First-principles data

Crystal  Space group  System  expt.  Functional  Bulk modulus B0 [GPa]
trigonal PaPtSi  P-3m1, trigonal  -  -  r2SCAN meta-GGA  168
YScN2  P-4m2  on the lattice of YGaN2  -  GGA-PBEsol  187
trigonal TiNbN2  P-3m1, trigonal  -  -  r2SCAN meta-GGA  311
tetragonal RhCuAl2  P4/mmm, tetragonal  -  -  GGA-PBEsol  166
rhombohedral YCo2Si  R-3m, rhombohedral  -  -  GGA-PBE  110
GaAlB2N4  Cm  -  -  GGA-PBEsol  260
cubic Mg3PbS4  Pm-3m, cubic  -  -  DFT-LDA  75
Zr2SSe3  P3m1  -  -  PBE+D3(BJ)  38
cubic CsBr  Pm-3m, cubic  constrained to the CsCl lattice  unstrained CsBr (phase not stated): bulk modulus 15.8 GPa (298 K, adiabatic, from single-crystal elastic constants, ultrasonic)  GGA-PBEsol  29
V3CdN  Pm-3m  on the lattice of Ni3CdN  -  GGA-PBEsol  362
orthorhombic YMg7  Cmcm, orthorhombic  -  -  GGA-PBE  38
cubic ordered LiI0.75Cl0.25  Pm-3m, cubic  -  -  GGA-PBEsol  24
trigonal InGaAlP3  P3m1, trigonal  -  -  GGA-PBE  71
EuPdAs  P63/mmc  -  -  r2SCAN meta-GGA  80
MgGeN2  I-42d  -  -  DFT-LDA  165
rhombohedral CsTa(BO3)2  R-3m, rhombohedral  -  -  r2SCAN meta-GGA  65
tetragonal LaRh2As2  I4/mmm, tetragonal  -  -  r2SCAN meta-GGA  104
monoclinic La2NiZn5  P2_1/m, monoclinic  -  -  GGA-PBE  66
NaCl-type MgSe  -  -  bulk modulus 62.8 GPa (powder, energy-dispersive X-ray diffraction under pressure)  GGA-PBEsol  65
chalcopyrite CuGaSe2  I-42d  -  bulk modulus 71 GPa (chalcopyrite)  GGA-PBEsol  71
CsCl-type TiRu  -  -  -  GGA-PBEsol  235
tetragonal CrIrO4  P-42_1m, tetragonal  -  -  GGA-PBE  242
trigonal CaAlSiH  P3m1, trigonal  -  -  GGA-PBEsol  56
cubic BAs  F-43m, cubic  -  bulk modulus 148 GPa (zinc blende)  GGA-PBEsol  141